First-principles data

Crystal & Symmetry & Case & Method & Remark & Result & experiment \\
\hline
In$_{4}$SnS$_{8}$ (stannum indium sulfide) & R3m & holes in the valence band & HSE06 with spin–orbit coupling & - & largest ratio of power factor to scattering time at 300 K 25 ×10¹⁰ W/(m K² s); largest ratio of power factor to scattering time at 600 K 34 ×10¹⁰ W/(m K² s); largest ratio of power factor to scattering time at 900 K 43 ×10¹⁰ W/(m K² s) & - \\
P-3m1 SrMg2Bi2(0001) on R-3 CaSnO3(0001) & - & - & r2SCAN+rVV10 & - & separation work 1.07 J/m2; minimum interfacial distance 2.01 angstrom & - \\
Tm$_{2}$MgGe$_{2}$ & P4/mbm & - & r²SCAN & - & unscreened intraband plasma energy 2.85 eV; lowest bare plasma energy over all polarisations 2.50 eV; ħω of the lowest plasmon 15.22 eV; solar absorptance of an opaque sample 53 %; visible light transmittance of a 10 nm film 22 %; hyperbolic window width 0.00 eV & - \\
Ba3Zr2S7 & I4/mmm & - & r2SCAN+rVV10 and r2SCAN & - & effective longitudinal optical phonon frequency 34 meV & - \\
Zn4MnS5 & Cm & - & r²SCAN & - & formation enthalpy -1.00 eV per atom & - \\
GdIn$_{13}$Se$_{21}$ & P3 & - & HSE06 & - & computed VBM–CBM gap 1.29 eV & - \\
Y$_{3}$MgPd$_{4}$ & P4/mmm & - & r²SCAN & - & modulus of rigidity (G) 32.2 GPa; Young's modulus 86.6 GPa; Poisson ratio 0.35; calculated density 7.37 g/cm³; incompressibility K 94.2 GPa; Ranganathan–Ostoja-Starzewski anisotropy index 0.08 & - \\
CuNb$_{4}$S$_{8}$ & P6$_{3}$/mmc & - & r²SCAN & - & copper 3d occupation number per atom 9.6; centre of gravity of the occupied Cu 3d states with respect to the Fermi energy -2.40 eV; niobium 4d occupation number per atom 4.1; sulfur 3p occupation number per atom 4.4; centre of gravity of the occupied S 3p states with respect to the Fermi energy -3.50 eV & - \\
Li2PbVCl6 & R3 & - & r2SCAN+U & - & formation energy relative to the convex hull 45 meV per atom; calculated density 3.55 g/cm³; formation enthalpy with spin-orbit coupling -1.647 eV per atom & - \\
V$_{5}$Ga$_{5}$Al$_{2}$ & C2/m & - & r²SCAN & - & formation enthalpy -0.21 eV per atom & - \\
RbMg$_{4}$Bi$_{2}$Sb & P4/mmm & - & r2SCAN+rVV10 shifted to the HSE06 gap & - & ordinary refractive index at 589 nm 3.72; refractive index along the c axis at 589 nm 3.96 & - \\
Nb$_{2}$PtSn & P4/mmm & - & r²SCAN & - & density of states at the Fermi energy including spin-orbit interaction 0.67 per eV per atom & - \\
Sc2IrPd3Sn4 & P-4m2 & - & r²SCAN & - & unscreened intraband plasma energy 3.65 eV; lowest bare plasma energy over all polarisations 3.26 eV; ħω of the lowest plasmon 13.88 eV; plasmonic quality factor −ε$_{1}$/ε$_{2}$ at 633 nm 0.22; solar absorptance of an opaque sample 40 %; visible light transmittance of a 10 nm film 25 % & - \\
SrNpO$_{3}$ & Imma & - & r²SCAN & - & cell volume per atom 16.0 Å^3/atom & - \\
TlCoVS$_{3}$ & P2$_{1}$/m & - & r²SCAN & - & b-axis hole mass m$_{h}$,b 1.2 mₑ; hole effective mass along the a axis 5.7 mₑ & - \\
trigonal Ti2SiCrC4 & P3m1, trigonal & on the lattice of Ti2SiMoC4 & r²SCAN & - & polycrystalline shear wave velocity 4.357 km/s; θ$_{D}$^el 628.0 K & - \\
Nb$_{5}$Cu & P4/mmm & - & PET-OMat-S (machine-learned potential) & - & frequency of the lowest Γ-point optical mode (negative values denote imaginary frequencies) 69.14 cm^-1 & - \\
zinc-blende gallium monoarsenide & - & $\mathrm{Te_{As}}$-$\mathrm{Ga_{As}}$ pair & HSE06 & - & binding energy E$_{b}$ for Fermi level at the valence band maximum (positive if bound) -0.01 eV; binding energy E$_{b}$ for Fermi level in the middle of the gap (positive if bound) 0.54 eV; binding energy E$_{b}$ for Fermi level at the conduction band minimum (positive if bound) 0.58 eV; binding energy E$_{b}$ for neutral pair from neutral constituents (positive if bound) 1.30 eV & - \\
VAgAl & P4/nmm & - & r²SCAN & - & average QTAIM charge of V 0.09 e; average QTAIM charge of Ag -0.74 e; average QTAIM charge of Al 0.65 e & - \\
Na$_{3}$MgHP$_{2}$O$_{8}$ & P-1 & - & r²SCAN & - & elastic stiffness constant C$_{11}$ 133 GPa; elastic stiffness constant C$_{12}$ 52.3 GPa; elastic stiffness constant C$_{13}$ 52.7 GPa; elastic stiffness constant C$_{22}$ 154 GPa; elastic stiffness constant C$_{23}$ 36.4 GPa; elastic stiffness constant C$_{33}$ 150 GPa & - \\
AgCd$_{2}$InS$_{4}$ & Cm & - & r2SCAN with spin–orbit coupling & - & spin splitting ΔE$_{VB}$ 0.00 meV; valence-band spin-splitting coefficient α 0.24 eV Å; conduction-band spin splitting 0.00 meV; linear spin-splitting coefficient of the conduction band 0.05 eV Å & - \\
Mg$_{6}$PdBi$_{3}$ & P2$_{1}$/m & - & r2SCAN+rVV10 & - & density of states at the Fermi energy including spin-orbit interaction 0.18 per eV per atom & - \\
amorphous silicon boron oxynitride (Si$_{0.92}$B$_{0.08}$O$_{0.621}$N$_{0.893}$) & - & - & r2SCAN+rVV10 & a learned potential made the glass & Born effective charge averaged over B atoms 2.12 e; Born effective charge averaged over N atoms -2.24 e; Born effective charge averaged over O atoms -1.87 e; Born effective charge averaged over Si atoms 3.25 e & - \\
rhombohedral PdCoO$_{2}$ (0001) deposited on tetragonal Ca$_{3}$BN$_{3}$ (110) & - & - & r2SCAN+rVV10 & this method failed a lab check: work of separation & separation work 2.48 J/m2 & - \\
FeSb$_{3}$O$_{7}$ & P2$_{1}$ & - & r²SCAN & - & highest magnetic moment on any atom 3.78 μB; J$_{s}$ 0.00 T; energy by which FM order is favored over the best competing order -50 meV per magnetic atom & - \\
(B$_{2}$H$_{4}$Br$_{2}$)(H$_{2}$) & P-1 & - & r2SCAN+rVV10 shifted to the HSE06 gap & - & photon energy at which the direct absorption coefficient reaches 1 μm⁻¹ 5.20 eV; computed absorption threshold measured from the band-gap energy 0.04 eV; photon energy at which the direct absorption coefficient reaches 10 μm⁻¹ 5.48 eV; α at 589 nm (direct transitions only) 0.00 per μm; ideal solar cell efficiency for a 0.5 μm thick absorber with direct absorption only 0.0 % & - \\
Gd$_{2}$GeCl$_{2}$ & P-3m1 & - & r2SCAN with spin–orbit coupling & - & m$_{orb}$(Gd) for M ∥ a 0.010 μB & - \\
La$_{3}$CuGa$_{2}$ & Pnma & - & r²SCAN & - & average Bader volume of La 26.9 Å³; average Bader volume of Cu 20.3 Å³; average Bader volume of Ga 30.8 Å³ & - \\
Lu$_{2}$ZnTiO$_{6}$ & R-3 & - & HSE06 & doubtful & electron effective mass 1.75 mₑ & - \\
TaFeRu$_{2}$ & Fm-3m & - & r2SCAN with spin–orbit coupling & - & m$_{orb}$(Fe) for M ∥ a 0.074 μB; m$_{orb}$(Ru) for M ∥ a 0.025 μB & - \\
BaH$_{2}$ (barium dihydride) & P6$_{3}$/mmc & - & r²SCAN & - & formation enthalpy -0.62 eV per atom & BaH2 (Pnma): formation enthalpy = -178.7 kJ/mol (298 K, standard enthalpy quoted from the National Bureau of Standards tables) \\
K$_{2}$Cd$_{2}$OSe$_{2}$ & C2/m & - & r2SCAN+rVV10 & - & maximum phonon wavenumber 639 cm^-1; highest zone-center longitudinal optical phonon frequency 639 cm^-1; centroid of the phonon DOS 142 cm^-1; Debye temp. (from avg. phonon frequency) 273 K; width of the largest phonon bandgap 358 cm^-1; zero-point energy 26.5 meV per atom & - \\